Q: What does derived from HSE06, and from the study of doping limits (r2SCAN, against HSE06's band edges) give for MgZn3O4 (Cm)?
A: The energy span from the hole-doping limit to the electron-doping limit is 4.35 eV.

Q: What does r2SCAN+U give for Co3FeF12 (P-1) (remark: the magnetic order is undecided)?
A: The maximum on-site magnetic moment is 4.08 Bohr magnetons, the magnetization is 0.02 T and the energy by which FM order is favored over the best competing order is -121 meV per magnetic atom.

Q: What does r2SCAN+rVV10 give for Tl(IO3)(SeO4) (P21)?
A: The bulk modulus is 38 GPa.

Task: estimate the DFT (r2SCAN) result for Fe$_4$Zn$_3$S$_9$ (P1, triclinic).
Answer: calculated energy band gap 0.75 eV

Task: estimate the DFT (r2SCAN) result for Cu$_2$Se$_3$S (Pm, monoclinic).
Answer: elastic constant C$_{46}$ 0.9 GPa

Q: What does DFT (r2SCAN) give for Au$_5$Pd$_2$Mn (Pbam, orthorhombic)?
A: The abs(C$_Q$) for Pd is 37.7 MHz and the Pd NQR frequency ν$_{NQR}$ (highest line) is 11.3 MHz.

Task: estimate the HSE06 + SOC result for valence-band holes in cubic perovskite SnCsBr$_3$.
Answer: (PF/τ)_max (300 K) 0.80 ×10¹⁰ W/(m K² s), (PF/τ)_max (600 K) 2.3 ×10¹⁰ W/(m K² s) and (PF/τ)_max (900 K) 4.7 ×10¹⁰ W/(m K² s)

Task: estimate the r2SCAN+rVV10 shifted to the HSE06 gap result for C$_5$H$_5$ClN$_2$ (P2$_1$/c, monoclinic).
Answer: direct-transition absorption onset at α = 1 × 10⁴ cm⁻¹ 4.06 eV, calculated blueshift of the absorption onset from the bandgap 0.18 eV, direct-transition absorption onset at α = 10 × 10⁴ cm⁻¹ 4.13 eV, linear absorption coefficient (direct transitions, 589 nm) 0.00 per μm and ideal solar cell efficiency η (thickness L = 0.5 μm, direct absorption) 0.0 %

Q: What does r2SCAN+rVV10 give for amorphous Ge$_{42}$As$_{27}$Se$_{31}$ (remark: a learned potential made the glass; this method failed its lab check; its conductivities tend to be low)?
A: The κ$_{AF}$(100 K) is 0.183 W m⁻¹ K⁻¹, the κ$_{AF}$(150 K) is 0.197 W m⁻¹ K⁻¹, the κ$_{AF}$(200 K) is 0.203 W m⁻¹ K⁻¹, the κ$_{AF}$(250 K) is 0.206 W m⁻¹ K⁻¹, the κ$_{AF}$(400 K) is 0.210 W m⁻¹ K⁻¹ and the κ$_{AF}$(500 K) is 0.211 W m⁻¹ K⁻¹.

Q: What does DFT (r2SCAN) give for In$_2$RuHf$_3$ (P4/mmm, tetragonal)?
A: The ρλ along the c-axis is 20.57 10⁻¹⁶ Ω m².

Task: estimate the PBEsol+DMFT result for the (001) facet of GaNi$_3$Mn (C2/c, monoclinic) (8.2 Å thick).
Answer: maximum long-time d-shell magnetic moment in the paramagnetic phase 3.712 Bohr magnetons and largest instantaneous d-shell magnetic moment 3.833 Bohr magnetons

Q: What does r2SCAN+rVV10 give for InSeS (P21/c) (at 300 K)?
A: The frequency at 50% cumulative lattice thermal conductivity is 32 cm-1 and the frequency at 90% cumulative lattice thermal conductivity is 83 cm-1.

Task: estimate the DFT (r2SCAN) result for zinc-blende ZnSe (F-43m).
Answer: volume 22.7 Å3/atom
In experiments on it, the volume is 22.76 Å³/atom (diffraction).

Task: estimate the r2SCAN+rVV10 result for CrSbSe$_3$ (P2$_1$/m, monoclinic).
Answer: ⟨ω$_{ph}$⟩ 148 cm-1, Debye characteristic temperature from the first moment of the phonon spectrum 284 K, widest gap in the phonon density of states 6 cm-1, zero-point energy 27.5 meV per atom and specific heat at constant volume at 298 K 0.289 kJ/(kg K)

Q: What does hybrid DFT (HSE06) give for substitutional strontium on the silver site (Sr$_\text{Ag}$) in AlMg$_2$AgTe$_4$ (I$\bar{4}$2m, tetragonal)?
A: The (1+/1-) charge transition level above the VBM is 2.41 eV and the (1+/1-) charge transition level below the CBM is 0.27 eV.

Task: estimate the DFT (r2SCAN) result for Pd$_2$RhNb (P4/mmm, tetragonal).
Answer: ħω_p (intraband, unscreened) 3.37 eV, ħω of the lowest plasmon 9.09 eV, total solar absorptance of an opaque surface 37 %, VLT (10 nm film) 8 %, hyperbolic spectral bandwidth Δ(ħω) 0.00 eV and mean imaginary dielectric constant ε₂ due to interband transitions at wavelengths of 800 to 2500 nm 33

Q: What does DFT (r2SCAN) give for Bi$_2$RuTi$_4$ (I4/mcm, tetragonal)?
A: The Ti 3d electron count per atom (filled states) is 2.9, the E$_F$-referenced center of mass of the occupied Ti 3d partial DOS is -1.75 eV, the Ru 4d electron count per atom (filled states) is 7.3, the E$_F$-referenced center of mass of the occupied Ru 4d partial DOS is -3.13 eV, the Bi 6s electron count per atom (filled states) is 1.7 and the E$_F$-referenced center of mass of the occupied Bi 6s partial DOS is -11.38 eV.

Q: What does DFT (r2SCAN) give for the (010) facet of Pt$_2$Ni (Pnma, orthorhombic)?
A: The E$_{vac}$ − E$_F$ is 5.14 eV.

Task: estimate the optPBE-vdW result for substitutional zinc on the gold site (Zn$_\text{Au}$) in Cu$_2$AuPt$_9$ (P4/mmm, tetragonal) (1 in every 4 substituted).
Answer: density of states within about 0.4 eV of the Fermi energy 0.918 states/eV per atom

Q: What does r2SCAN with HSE06 band edges give for substitutional carbon on the nitrogen site (C$_\text{N}$) in NbMg$_2$LaN$_4$ (Pmn2$_1$, orthorhombic) (lattice site 2a (0 0.14 0.53), growth environment most favourable for its incorporation)?
A: The defect formation energy at the valence band maximum (q = +1) is 1.32 eV, the defect formation energy at the valence band maximum (q = 0) is 1.88 eV and the defect formation energy at the valence band maximum (q = -1) is 3.36 eV.

Task: estimate the r2SCAN + SOC result for Ni$_9$V$_2$Ge (P4/mmm, tetragonal).
Answer: m$_{orb}$(V) for M ∥ c -0.011 Bohr magnetons and V orbital moment for magnetization along the a axis -0.009 Bohr magnetons

Task: estimate the DFT (r2SCAN) result for MoW$_7$ (Im$\bar{3}$m, cubic).
Answer: density of states at the Fermi energy including spin-orbit interaction 0.39 per eV per atom

Q: What does r2SCAN+rVV10 give for AgPS$_3$ (P4$_2$/mnm, tetragonal) (remark: has imaginary modes; without LO-TO splitting)?
A: The ω$_{max}$(Γ) is 584 cm-1.

Q: What does r2SCAN+rVV10 give for La$_4$Sb$_2$PSe (P2/m, monoclinic)?
A: The CIELAB lightness is 63, the colour parameter a* is 0.00, the b* coordinate in CIELAB colour space is -4 and the chroma C* is 4.